Simulation summary

crystal & space group & system & method & result & experiment \\
\hline
GeSi13C2 & Cm & - & r2SCAN & lattice constant a 12.77 Å; lattice constant b 7.313 Å; lattice constant c 6.384 Å & - \\
Ag2CO3 & P21/m & -0.75% biaxial strain in the (010) plane & r2SCAN & lattice constant a 3.156 Å; lattice constant b 9.706 Å; lattice constant c 4.866 Å; density 6.155 g/cm³; mean distance to the nearest neighbour 1.596 Å; shortest distance from O to its first shell of neighbours 1.283 Å & Ag2CO3 (P21/m): a = 4.852, b = 9.553, c = 3.255 Å (diffraction structure refinement, on the paper's own axes); unstrained Ag2CO3 (P21/m): density 6.077 g/cm³ (given as specific gravity) \\
Ba₂Cu₂Rh & R3̄m & Cu-site Zn (ZnCu), 1 in 14 & r2SCAN & lattice constant a 4.341 Å; lattice constant c 28.43 Å; mean distance from the doped site to its 10 nearest neighbours 2.863 Å; change in volume per atom 0.371 % & - \\
CaBi2O6 & P42/mnm & Mo substituting for Bi, 1 in 8 & r2SCAN & lattice constant a 5.006 Å; lattice constant c 10.07 Å; mean distance from the doped site to its 6 nearest neighbours 1.934 Å; change in volume per atom -0.685 % & - \\